- CeH14Cl3O7 (P-1, Z = 2, 120 K, diffraction): unit cell volume (lab-measured) 537 Å³
- Co2AlO4 (alloy, Fd-3m, 56 atoms per cell, powder X-ray diffraction): unit cell volume (lab-measured) 529.5 Å³
- Cu2H8C5N4 (Pna21, 76 atoms per cell, diffraction): unit cell volume (lab-measured) 825 Å³
- Cs2PtCl6 (Fm-3m, 36 atoms per cell, powder): unit cell volume (lab-measured) 1058 Å³
- C6H11O3NS (C2, Z = 4, 98 K, diffraction): unit cell volume (lab-measured) 846 Å³
- Th (fcc, Fm-3m, 4 atoms per cell, 298 K): unit cell volume (lab-measured) 131.6 Å³
- LaVO3 (GdFeO3-type orthorhombic perovskite, Pnma, 20 atoms per cell, 300 K): unit cell volume (lab-measured) 242.1 Å³
- Mn3Ge (tetragonal D0_22 Heusler, I4/mmm, 8 atoms per cell): unit cell volume (lab-measured) 105.7 Å³
- UIn3 (Cu3Au type, Pm-3m, 4 atoms per cell, polycrystal, 298 K, X-ray diffraction): unit cell volume (lab-measured) 97.4 Å³
- LaFeO3 (Pnma, 20 atoms per cell, 50 K, diffraction): unit cell volume (lab-measured) 241.9 Å³
- TmPt3 (Pm-3m, Z = 1, X-ray powder diffraction): unit cell volume (lab-measured) 65.94 Å³
- PtTe (NiAs type, P63/mmc, Z = 2): unit cell volume (lab-measured) 80.98 Å³
- Nb3Se4 (Nb3Te4 type, P63/m, 14 atoms per cell): unit cell volume (lab-measured) 301.3 Å³
- CuC2O8N8H12 (C2/c, 124 atoms per cell, 293 K, diffraction): unit cell volume (lab-measured) 1159 Å³
- Ba2LuRuO6 (Fm-3m, Z = 4, diffraction): unit cell volume (lab-measured) 566 Å³
- EuCdAu (Pnma, 12 atoms per cell, diffraction): unit cell volume (lab-measured) 299 Å³
- KAgP2O6 (P21/c, 40 atoms per cell, diffraction): unit cell volume (lab-measured) 594 Å³
- GdRh (Pm-3m, 2 atoms per cell, diffraction): unit cell volume (lab-measured) 40.53 Å³
- Na4UC3O11 (Cc, 76 atoms per cell, 298 K, diffraction): unit cell volume (lab-measured) 963.6 Å³
- ZnS (wurtzite, P63mc, 4 atoms per cell): unit cell volume (lab-measured) 78.89 Å³
- FeNi3 (L1_2, Pm-3m, Z = 1): unit cell volume (lab-measured) 44.36 Å³
- Ca2FeClO3 (P4/nmm, Z = 2, diffraction): unit cell volume (lab-measured) 202.1 Å³
- KNaLaNbO5 (P4/nmm, 18 atoms per cell, 295 K, powder XRD): unit cell volume (lab-measured) 278.6 Å³
- EuOs4P12 (filled skutterudite, Im-3, 34 atoms per cell): unit cell volume (lab-measured) 527.4 Å³